Computed values

CuNi2Te4 (Fd-3m) by DFT-r2SCAN -> CIELAB lightness L* 78, color coordinate a* -1, b* value 3, C* 3
2H-MoSe₂ by Boltzmann equation in r2SCAN+rVV10 -> relative coherence contribution to the lattice thermal conductivity at room temperature (BTE, r2SCAN) 0.00 %, κph anisotropy ratio (max/min, 300 K, r2SCAN-BTE) 29.93, lattice thermal conductivity along the least conductive direction at room temperature (BTE, r2SCAN) 1.64 W m-1 K-1, ⟨Γ/ω⟩ (phonon BTE, r2SCAN, 300 K) 0.30 %, mean phonon thermal conductivity κph at room temperature calculated using r2SCAN with van der Waals corrections 33.3 W m-1 K-1 [measured: thermal conductivity 2.5 W/(m K) (along c, 295 K, time-domain thermoreflectance)]
CaAg₂SbS₄ (I4̄m2) by DFT-r2SCAN -> reflection dip wavelength λ_dip 570 nm, R_min at the reflectivity dip 26 %
Ba₂CaIn₂P₄ (C2/m) by r2SCAN+rVV10 -> electron effective mass for density of states calculations 0.51 m_0, effective density of states in the conduction band at room temperature 9.2e+18 cm⁻³, gap to the next-higher conduction band 0.49 eV, hole effective mass mp* 0.85 m_0, m*_DOS,h 2.6 m_0, valence-band effective DOS at room temperature 1e+20 cm⁻³
Ba₈GaN₂ (C2/m) by r2SCAN+rVV10 -> magnitude of the N quadrupole coupling constant 0.206 MHz, highest pure quadrupole resonance frequency of nitrogen 0.191 MHz
NaLiBeGeSe4 (I-4) by DFT-PBEsol -> average volume per atom 22.7 Å^3/atom
ordered Mg₀.₅Zn₀.₅Te (Pmn2₁) by r2SCAN+rVV10 -> calculated min. direct gap (incl. SOC) 2.07 eV
NiIr₂F₉ (P321) by r2SCAN+U -> single-axis rms displacement u_rms (Ni, 0 K) 0.044 Å, single-axis rms displacement u_rms (Ir, 0 K) 0.028 Å, single-axis rms displacement u_rms (F, 0 K) 0.063 Å
Ta2CuAu (P4mm) by DFT-r2SCAN -> D(EF) with spin-orbit interaction 0.69 per eV per atom
crystalline TaZr deposited on a-HfO₂, interfacial oxygen 7 nm⁻² by r2SCAN with HSE06 band edges (remark: a learned potential made the glass; doubtful) -> Schottky barrier to the valence band 4.43 eV
La₃ZnAlSeS₆ (P6₃) by r2SCAN+rVV10 -> calculated energy band gap 2.49 eV
La4GaN5 (Cmc21), (100) surface by r2SCAN+rVV10 (remark: about 0.7 eV more on a face of like energy) -> surface IE (semilocal DFT) 2.69 eV, CBM depth below vacuum (semi-local functional) 1.31 eV
Ag₂SbTe (Amm2) by DFT-r2SCAN -> ΔEf 0.06 eV per atom
BaCeMn2O6 (P4/mmm) by LDA+U+SOC -> calculated energy band gap 0.00 eV
CsRbUCl₆ (P3̄1c) by DFT-HSE06 -> calculated lowest direct bandgap 3.32 eV
Ru₃Rh₂Pt (P3m1) by DFT-PBEsol -> calculated energy band gap 0.00 eV
1L-SnSe supported on Hf (0001) by r2SCAN+rVV10 (remark: the sheet didn't stay whole) -> unrelaxed work of adhesion 4.299 J/m², contact work function 4.547 eV, vacuum level shift on adding the 2D layer 0.023 eV
Cs2NaAlBi2 (Ibam) by r2SCAN+rVV10 -> Cs 5p orbital occupancy per atom 6.0, band center ε_5p − E_VBM of occupied Cs states -9.60 eV, Al 3p orbital occupancy per atom 1.9, Bi 6s orbital occupancy per atom 1.7, band center ε_6s − E_VBM of occupied Bi states -10.05 eV, Bi 6p orbital occupancy per atom 4.2
BaZn₃Ga (I4mm), point defect V_Ba⁰, 25-atom host supercell, chemical potentials taken from the elemental phases by DFT (LDA) (remark: doubtful: it includes the strain energy of another functional's geometry) -> formation enthalpy 4.01 eV
LaAgW₂O₈(010) slab (C2/m), outermost layer La, subsurface 2 O and W, from the bulk band edges by DFT-HSE06 -> CBM depth below vacuum 1.27 eV
Ga₂AlN₃ (Imm2), n-type conduction by r2SCAN + SOC -> S (300 K, doping 1e+18 cm⁻³) -306 μV/K, S (300 K, doping 1e+19 cm⁻³) -130 μV/K, S (300 K, doping 1e+20 cm⁻³) -34 μV/K
MgCr₂F₁₂ (P1̄) by r2SCAN+U+rVV10 -> electron effective mass at 11° from the normal to the ac plane 6.2 m_0, me* (11° from [100]) 9.4 m_0
Eu₂Zn₂As₃ (C2/m) by DFT-r2SCAN -> Bader partial charge averaged over Eu sites 1.37 e, Bader partial charge averaged over Zn sites 0.47 e, Bader partial charge averaged over As sites -1.22 e
ZrMoC₂ (R3̄m) by DFT-r2SCAN (remark: metallic, and in good metals electrons carry most of the heat) -> bulk-to-shear modulus ratio 1.44, vl 8.54 km s⁻¹, shear wave velocity 5.13 km s⁻¹, mean sound velocity vm 5.67 km s⁻¹, ΘD 748 K, lower limit of lattice thermal conductivity 2.1 W m-1 K-1
Hf₂TaN (Cmmm) by MACE-MPA-0 (machine-learned potential) -> softest optical mode frequency at q = 0 (negative if unstable) 55.51 cm-1
KZnCrF₆ (P3̄1c), 300 K by r2SCAN+U -> phonon frequency below which 50% of the heat is carried for a grain size of 100 nm 59 cm-1, phonon frequency below which 90% of the heat is carried for a grain size of 100 nm 191 cm-1
bixbyite In₂O₃, point defect Si_In, lattice site 8a (0 0 0), growth environment most favourable for its incorporation by r2SCAN with HSE06 band edges (remark: further charges may be stable) -> formation energy for EF in the middle of the band gap -0.02 eV
NiGa2SnO6 (R3) by r2SCAN+U -> Ni 3d orbital occupancy per atom 8.2, band center ε_3d − E_VBM of occupied Ni states -2.13 eV, Ga 4s orbital occupancy per atom 0.5, band center ε_4s − E_VBM of occupied Ga states -6.00 eV, Ga 4p orbital occupancy per atom 0.7, band center ε_4p − E_VBM of occupied Ga states -3.96 eV
RbPt2S3 (R-3m), self-trapped electron by DFT-r2SCAN (remark: no self-trapped carrier was found) -> EST 0.00 eV
amorphous Si₀.₈₁Mg₀.₁₉O₀.₄₂N₀.₉₃ by r2SCAN+rVV10 (remark: a learned potential made the glass; this method failed its lab check; its conductivities tend to be low) -> Allen-Feldman thermal conductivity at 100 K 0.480 W m-1 K-1, Allen-Feldman thermal conductivity at 150 K 0.763 W m-1 K-1, Allen-Feldman thermal conductivity at 200 K 0.978 W m-1 K-1, Allen-Feldman thermal conductivity at 250 K 1.14 W m-1 K-1, Allen-Feldman thermal conductivity at 400 K 1.42 W m-1 K-1, Allen-Feldman thermal conductivity at 500 K 1.52 W m-1 K-1
NaSr₂InI₂Br₄ (P1) by DFT-PBEsol -> hole eff. mass (directional harmonic avg.) 3.488 m_0, Voigt–Reuss–Hill shear modulus 4.74 GPa, Hill-averaged Young's modulus 13.03 GPa, highest zone-center phonon frequency of the computed cell 144.6 cm-1, mixing enthalpy with respect to R3 NaSr₂InBr₆ and R3 NaSr₂InI₆ 5.861 meV/atom, VRH Poisson's ratio 0.375
La₇Ir₂Sn₂ (Imm2) by DFT-r2SCAN -> saturation magnetic polarisation Js 0.074 T, spin polarisation at the Fermi level 34 %